DFT results

r2SCAN gives SrNi4C2 (Cmmm) an energy above the ground-state hull of 119 meV atom⁻¹, a crystal binding energy relative to isolated atoms of 5.08 eV atom⁻¹, a total DOS at the Fermi energy of 0.34 per eV per atom, a bare electronic specific heat coefficient γ of 5.67 mJ/(mol K²) and a ρ of 6.71 g/cm^3.
r2SCAN+rVV10 predicts that melt-quenched amorphous GeSb4Te7 (remark: a learned potential made the glass) has a S_vib at T = 300 K of 6.00 k_B per atom and a zero-point energy of 17.5 meV atom⁻¹.
r2SCAN+rVV10 predicts that PaHSeI (R3m) has an energy above the ground-state hull of 0.0 meV atom⁻¹, a crystal binding energy relative to isolated atoms of 4.51 eV atom⁻¹, a total DOS at the Fermi energy of 0.47 per eV per atom, a bare electronic specific heat coefficient γ of 4.40 mJ/(mol K²), a ρ of 7.37 g/cm^3 and a formation energy with SOC of -1.173 eV atom⁻¹.
r2SCAN+U+rVV10 gives RbMgCo2Br8 (P-1) an energy above the ground-state hull of 101 meV atom⁻¹, a total DOS at the Fermi energy of 0.56 per eV per atom, a bare electronic specific heat coefficient γ of 15.8 mJ/(mol K²) and a ρ of 4.13 g/cm^3.
r2SCAN predicts that Ca5V3O13 (P63/m) has a lattice vibrational entropy at 50 K of 34 J/(mol K), a lattice vibrational entropy at 100 K of 118 J/(mol K), a lattice vibrational entropy at 200 K of 298 J/(mol K), a lattice vibrational entropy at 298 K of 443 J/(mol K), a lattice vibrational entropy at 600 K of 754 J/(mol K) and a lattice vibrational entropy at 1000 K of 1008 J/(mol K).
PBEsol+DMFT predicts that TiNiCo4 (F-43m) has an electronic heat capacity coefficient of 80.22 mJ/(mol K²).
r2SCAN gives Y4RuPd3 (P4/mmm) an energy above the ground-state hull of 15 meV atom⁻¹, a crystal binding energy relative to isolated atoms of 5.16 eV atom⁻¹, a total DOS at the Fermi energy of 0.43 per eV per atom, a bare electronic specific heat coefficient γ of 8.08 mJ/(mol K²) and a ρ of 7.71 g/cm^3.
r2SCAN gives α-magnesium hydride (MgH2) a lowest zone-centre optic mode frequency (negative when imaginary) of 197.5 1/cm, a Cp(300 K) of 34.20 J/(mol K) and a third-law entropy at 298.15 K of 29.769 J/(mol K). Measurements on it find a heat capacity of 35.4 J/(mol K) (298.15 K, evaluated compilation) and a standard entropy of 31.1 J/(mol K) (single crystal, 298 K).
r2SCAN gives Ti6AuSn (Pm-3) an energy above the ground-state hull of 10 meV atom⁻¹, a crystal binding energy relative to isolated atoms of 4.70 eV atom⁻¹, a total DOS at the Fermi energy of 0.61 per eV per atom, a bare electronic specific heat coefficient γ of 11.60 mJ/(mol K²), a ρ of 7.31 g/cm^3 and a formation energy with SOC of -0.374 eV atom⁻¹.
PBEsol+DMFT predicts that the (10-10) surface of Hf2CrB6 (P6/mmm) (4.6 Å film) has an electronic heat capacity coefficient of 56.178 mJ/(mol K²).
r2SCAN predicts that Ca2InSn5 (Pbam) has an energy above the ground-state hull of 49 meV atom⁻¹, a crystal binding energy relative to isolated atoms of 3.23 eV atom⁻¹, a total DOS at the Fermi energy of 0.45 per eV per atom, a bare electronic specific heat coefficient γ of 8.56 mJ/(mol K²), a ρ of 6.18 g/cm^3 and a formation energy with SOC of -0.370 eV atom⁻¹.
r2SCAN predicts that YScNiRu (P4mm) has an energy above the ground-state hull of 27 meV atom⁻¹, a crystal binding energy relative to isolated atoms of 5.22 eV atom⁻¹, a total DOS at the Fermi energy of 0.36 per eV per atom, a bare electronic specific heat coefficient γ of 3.40 mJ/(mol K²) and a ρ of 6.91 g/cm^3.